Simulation summary

* L21 ScAg2In: r2SCAN+rVV10 crystal density 8.26 g cm⁻³, signed distance to the hull of all other phases (positive above) -36 meV/atom, cohesion energy 3.63 eV per atom, N(EF) 0.37 per eV per atom
* celestine (SrSO4) [Pnma], Li-on-Sr substitution: r2SCAN with HSE06 band edges (remark: further charges may be stable) (0/−) CTL above the VBM 1.65 eV, (0/−) CTL below the CBM 6.44 eV
* orthorhombic PuAl4 [Imma]: DFT (LDA) (remark: not the ground state) density of states within about 0.2 eV of the Fermi energy 1.593 states/eV per atom, spin polarization ratio near the Fermi energy 74.76 %, highest spin magnetic moment among all atomic sites 4.787 μ_B
* Co3Ga4 [I-4m2]: DFT-r2SCAN formation energy from the elements -0.1 eV per atom
* rhombohedral LaFeO3 [R-3c], spins parallel: DFT (LDA) total magnetic moment per atom 0.6 μ_B/atom [expt.: LaFeO3 (orthorhombic perovskite, Pnma): saturation moment per atom = 0.0088 μB (single crystal, in a saturating field, weak ferromagnetic moment of canted antiferromagnet, bulk)]
* antifluorite Li2Te: DFT-r2SCAN calculated direct gap Eg,dir with spin-orbit coupling included 3.57 eV
* cubic MnIn4 [Im-3m]: r2SCAN + SOC orbital magnetic moment of manganese with spins along the a axis -0.009 μ_B
* monoclinic KBaVS4 [P21/m]: r2SCAN+rVV10 electron effective mass for density of states calculations 2.5 m0, effective density of states in the conduction band at 300 K 1e+20 cm^-3, energy separation to the next conduction band 0.13 eV, hole eff. mass 1.5 m0, effective hole mass for density of states calculations 3.5 m0, 300 K effective density of valence-band states NV 1.7e+20 cm^-3
* monoclinic CaAgGa [C2/m]: DFT-r2SCAN unscreened Drude plasma energy 4.09 eV, smallest principal Drude plasma energy ħω_p 3.15 eV, energy of the lowest plasmon mode 11.28 eV, plasmonic quality factor −ε1/ε2 at 633 nm 0.37, absorptance averaged over the solar spectrum in the opaque limit 37 %, visible transmittance T_vis at a film thickness of 10 nm 28 %
* tetragonal Ca2LaSnN [P4/mmm]: DFT-r2SCAN colour parameter L* 67, CIELAB a* (+ red, − green) 1, b* (CIELAB color) -3, chroma in the CIE L*a*b* colour space 3
* PaHTeBr [R3m]: r2SCAN+rVV10 formation energy from the elements -1.1 eV per atom
* LiSiBO4 [I-4], compare: elements: DFT-PBEsol volume calculated with the PBEsol functional 9.46 Å³ per atom, E_f (PBEsol) -2.647 eV per atom [expt.: volume = 9.29 Å³/atom (diffraction)]